Calculated properties

Compound & Symmetry & experiment & Method & Cell volume per atom [Å^3/atom] \\
\hline
ZrO2 & Pbca & ZrO2 (P21/c): volume = 11.70 Å³/atom (diffraction) & r2SCAN meta-GGA & 13.3 \\